At the r2SCAN level, MoPd in #51 shows a partial DOS of Mo 4d states at E_F per eV and Mo atom of 0.96 and a partial DOS of Pd 4d states at E_F per eV and Pd atom of 0.42.
According to r²SCAN+U, BaLa4Cu4FeO13 in #83 has an average second-order on-site IFC of Ba atoms of 74 N/m, an average second-order on-site IFC of La atoms of 143 N/m, an average second-order on-site IFC of Cu atoms of 263 N/m, an average second-order on-site IFC of Fe atoms of 268 N/m and an average second-order on-site IFC of O atoms of 137 N/m.
According to r²SCAN+rVV10 with HSE06 band edges, Ba_K in K8At5Br3 in #166 (Wyckoff site 6c, atomic coordinates 0, 0, 0.26) has a (+1/0) charge transition level above the VBM of 3.85 eV and a (+1/0) charge transition level below the CBM of 0.16 eV.
At the HSEsol level, AlSb in #194 (under biaxial strain of +1% in the (0001) plane) shows an atomic volume of 23 Å³ per atom. As measured, unstrained AlSb (F-43m) has a volume of 28.86 Å³/atom (diffraction).
According to r2SCAN, KNiUS3 in #63 has a bare plasma frequency ω_pl of 1.40 eV, a √⟨v_F²⟩ of 2.61 ×10⁵ m/s, a product of electrical resistivity ρ and carrier mean free path λ of 65.6 ×10⁻¹⁶ Ω m², a lowest plasma frequency ω_p of 0.15 eV, a largest principal plasma frequency of 2.33 eV and a ρλ product along the best axis of 23.8 ×10⁻¹⁶ Ω m².
According to r²SCAN+rVV10, melt-quenched amorphous lanthanum hafnium zirconium oxide (Hf/(La+Hf+Zr) = 0.44, Zr/(La+Hf+Zr) = 0.08) (remark: a learned potential made the glass) has a mass density (ρ) of 7.46 g/cc.
At the PET-OMAD-S+D3(BJ) (machine-learned potential) level, KRb2InCl6 in #148 shows a frequency of the lowest Γ-point optical mode (negative values denote imaginary frequencies) of 35.39 1/cm.
According to r²SCAN+rVV10, BaSbAs in #38 has an atomic volume of 32 Å³ per atom.